With r²SCAN-L, we obtain for AuRhSc2 (P4/mmm, no. 123) a volume of 18.2 Å³/atom.
With r2SCAN meta-GGA, we obtain for Cu6Ge2InY6 (C2/m, no. 12) a volume of 20.2 Å³/atom.
Calculations on Tm6Zn23 (Fm-3m, no. 225) with r2SCAN meta-GGA yield a volume of 16.6 Å³/atom.
Calculations on PdSi (P4/nmm, no. 129) with DFT (PBEsol) yield a volume of 14.0 Å³/atom. When PdSi (Pnma) is measured, the volume is 14.65 Å³/atom (diffraction).
Calculations on CoFePtV (Pmmm, no. 47) with r2SCAN meta-GGA (remark: doubtful) yield a volume of 12.8 Å³/atom.
Calculations on Br6GaTa (C2/m, no. 12) with r²SCAN+rVV10 yield a volume of 31.1 Å³/atom.
Calculations on AlAs2In2P (Pm, no. 6) (+2% strain applied along the [001] axis) with DFT (PBEsol) yield a volume of 25.7 Å³/atom.
Calculations on CaOZr (P-3m1, no. 164) with r2SCAN meta-GGA yield a volume of 18.5 Å³/atom.
Calculations on C2Co6GaMg (Fm-3m, no. 225) (-1.5% strain applied along the [111] axis) with PET-OMat-S (machine-learned potential) yield a volume of 10.5 Å³/atom.
With r²SCAN+rVV10, we obtain for C13H6F5NO2 (P-1, no. 2) a volume of 9.9 Å³/atom.
Calculations on CsPSe3Te (C2/m, no. 12) with r²SCAN+rVV10 yield a volume of 31.9 Å³/atom.
Calculations on CaV4O6 (Cmcm) with HSE06 hybrid DFT yield a volume of 10.4 Å³/atom.